Compound, Space group, Case, Method, Coefficient of the T-linear term in the electronic heat capacity [mJ/(mol K²)], experiment
NiCsS2, Immm, -, PBEsol+DMFT, 2.304, -
Mn2P, I4/mcm, -, PBEsol+DMFT, 14.793, Mn2P (P-62m): Sommerfeld coefficient = 23.7 mJ/(mol K²) (by adiabatic calorimetry)
SnCoLa2, R3m, -, PBEsol+DMFT, 15.172, -
ordered ScW0.5Mo0.5, P4mm, -, PBEsol+DMFT, 3.204, -
Ni5PtCo2, I4/mmm, -, PBEsol+DMFT, 200.40, -
V4ZnC2As, P-6m2, +0.75% uniaxial strain along [11-20], PBEsol+DMFT, 11.048, -
MoPt2-type Pt2V, Immm, -, PBEsol+DMFT, 6.198, -
SmRh, Pm-3m, "(110) surface, 4.8 Å film", PBEsol+DMFT, 2.742, -
MnRh2Al3, P4/mmm, on the lattice of MnCo2Al3, PBEsol+DMFT, 35.328, -
Cr2SmSi2, I4/mmm, -, PBEsol+DMFT, 35.785, -
VS2, R3m, -, PBEsol+DMFT, 11.304, -
Al4AgPt2Ni, Pmmm, -, PBEsol+DMFT, 5.672, -
Pd2Cr3V3, R32, -, PBEsol+DMFT, 61.400, -
CoPd2Ti, P4/mmm, -, PBEsol+DMFT, 23.464, -
ordered Ba0.5Sr0.5NbO3, Fm-3m, -, PBEsol+DMFT, 4.095, -
NiPdCaP2, -, "(100)-cut slab, thickness: approx. 8 Å", PBEsol+DMFT, 5.820, -
GaAu2CoSc4, R-3m, -, PBEsol+DMFT, 14.088, -
Ti2AlC, R-3m, -, PBEsol+DMFT, 3.456, "Ti2AlC (MAX phase, P63/mmc): Sommerfeld coefficient = 4.6 mJ/(mol K²) (low-temperature heat capacity)"
Ni5CoPt4, P4/mmm, -, PBEsol+DMFT, 115.1, -
VP2, C2/m, "uniaxially strained by +1.6% along [001], zero transverse strain", PBEsol+DMFT, 1.095, -
NiAuIrTa, I-4m2, -, PBEsol+DMFT, 4.912, -
AlPt2V, Fm-3m, using the VNi2Al cell parameters, PBEsol+DMFT, 20.984, -
Ni3GeSe4, I-42m, -, PBEsol+DMFT, 20.968, -
MoSi2-type Al2Fe, -, -, PBEsol+DMFT, 0.447, -